Calculated properties

C₁₀H₁₂O₄ (space group P-1) was studied in r2SCAN+rVV10, where its Pugh's ductility index (B/G) equals 2.03, its longitudinal sound velocity equals 4.10 km/s, its transverse sound velocity equals 2.23 km/s, its average sound velocity equals 2.49 km/s, its T_Debye equals 359 K and its minimum lattice contribution to the thermal conductivity equals 1.1 W/m·K.
Zr₂Ag₃ intermetallic (space group I4/mmm) was studied in rev-vdW-DF2, where its ΔE_f equals -0.05 eV/atom.
Ba2Pd5Bi3 (space group Ibam) was studied in r2SCAN+rVV10, where its barium electric field gradient (V_zz) equals -1.19 ×10²¹ V/m², its Ba-site field-gradient asymmetry parameter equals 0.81, its modulus of the barium nuclear quadrupole coupling e²Qq/h equals 6.80 MHz and its highest-frequency Ba NQR line equals 3.75 MHz.
Within r2SCAN with hybrid band edges, Si covered by amorphous Hf₀.₇Sn₀.₃O₂ (remark: a learned potential made the glass; this method failed its lab check) is found to have an electron injection barrier of 1.058 eV and a hole injection barrier of 2.794 eV.
RbAgCdSe2 (space group Cmme) was studied in r2SCAN+rVV10 shifted to the HSE06 gap, where its refractive index along the a axis at 589 nm equals 2.47, its index of refraction along b at a wavelength of 589 nm equals 2.56 and its index of refraction for c-polarized light (589 nm) equals 2.45.
Within r2SCAN, the YTe/β-Ga₂O₃(-201) contact is found to have a specific interfacial energy of -3.30 J/m².
Zr₂Ni₃Pt₃ intermetallic (space group Pmmm) was studied in r2SCAN (remark: metallic, and in good metals electrons carry most of the heat), where its Pugh's ductility index (B/G) equals 2.23, its longitudinal sound velocity equals 5.05 km/s, its transverse sound velocity equals 2.67 km/s, its average sound velocity equals 2.99 km/s, its T_Debye equals 363 K and its minimum lattice contribution to the thermal conductivity equals 0.97 W/m·K.
Within r2SCAN+rVV10, beta-antimony(III) bromide is found to have a cell volume per atom of 33.2 Å³/atom. When it is measured, the volume is 34.31 Å³/atom (diffraction).